Reported measurements

When CaNi2 (cubic Laves phase, Fd-3m, Z = 8, powder, X-ray diffraction) is measured, the unit cell volume is 381.2 Å³. Researchers measured Na3AlP3NO9 (P213, 68 atoms per cell, 293 K, diffraction) and found that its unit cell volume is 797.6 Å³. When KAlF4 (tetragonal, P4/mmm, Z = 1) is measured, the unit cell volume is 77.37 Å³. Researchers measured Cs4ZrO4 (P21/c, Z = 4, diffraction) and found that its unit cell volume is 939.8 Å³. Researchers measured H7C5SN2ClO3 (P21/c, 76 atoms per cell, 293 K, diffraction) and found that its unit cell volume is 845.1 Å³. Researchers measured TlAsH2F10 (P21/c, Z = 4, 200 K, diffraction) and found that its unit cell volume is 700.9 Å³. When TaRuSi (orthorhombic TiFeSi type, Ima2, 36 atoms per cell, 300 K, powder XRD) is measured, the unit cell volume is 527.3 Å³. When PtTl2 (CuAl2 type, I4/mcm, 12 atoms per cell) is measured, the unit cell volume is 258.9 Å³.